| formula | space group | case | method | remark | result | measured |
|---|---|---|---|---|---|---|
| amorphous germanium-tellurium-selenium (7 at.% Ge, 74 at.% Te and 19 at.% Se) | - | - | r²SCAN+rVV10 | a learned potential made the glass | mass per unit volume 5.402 g/cm3; Young's modulus 18.285 GPa; mean coordination number (MCN) 2.310; bond length (mean) 2.707 Å; ΔE_form 0.069 eV atom⁻¹ | - |
| L12 uranium trialuminide | - | +1.5% [001] uniaxial strain | TM | not the ground state | mean atomic volume 19.1 Å3/atom | unstrained UAl3 (Pm-3m): volume 19.23 Å³/atom (diffraction) |
| Ti3Se | Cmcm, #63 | - | r²SCAN | - | lowest Γ-point phonon frequency excluding acoustic modes (imaginary reported as negative) 102.9 cm-1 | - |
| Mg3IrGa3 | C2/m, #12 | - | r²SCAN | metallic, and in good metals electrons carry most of the heat | B/G ratio 2.72; compressional wave velocity 4.00 km/s; transverse sound velocity 1.99 km/s; average acoustic velocity 2.23 km/s; Debye temperature θD 251 K; minimum phonon thermal conductivity 0.63 W/m-K | - |
| HfNb5Ge6Sb5Te | P4mm, #99 | - | r²SCAN | - | shear elastic modulus 79 GPa; Young's modulus 194 GPa | - |
| Sr2Cu3FeO5 | Cmcm | - | r²SCAN+U | - | formation energy -1.60 eV atom⁻¹ | - |
| Rh3Ga | Fm-3m | - | MACE-MPA-0 (machine-learned potential) | - | lowest Γ-point phonon frequency excluding acoustic modes (imaginary reported as negative) 110.7 cm-1 | - |
| LiSr3Ti5Ta3O21(112) surface | Cmc21, #36 | - | r²SCAN | - | surface formation energy 1.07 J m⁻² | - |